First-principles data

Q: What does a hybrid's calculation of manganese's light (HSE06 ΔSCF on r2SCAN+U's structure, scaled to measurement) give for CaSbS<sub>2</sub>Br in Pnma?
A: The energy of Mn²⁺'s emission is 1.684 eV.

Task: estimate the a hybrid's calculation of manganese's light (HSE06 ΔSCF on r2SCAN+U's structure, scaled to measurement) result for ordered Mg<sub>0.5</sub>Zn<sub>0.5</sub>F<sub>2</sub> in Cmcm.
Answer: energy of Mn²⁺'s emission 2.27 eV

Q: What does a hybrid's calculation of manganese's light (HSE06 ΔSCF on r2SCAN+U's structure, scaled to measurement) give for SrHfF<sub>6</sub> in Fm-3m?
A: The energy of Mn²⁺'s emission is 2.49 eV.

Task: estimate the a hybrid's calculation of manganese's light (HSE06 ΔSCF on r2SCAN+U's structure, scaled to measurement) result for TlCaCl3 in Pnma.
Answer: energy of Mn²⁺'s emission 2.167 eV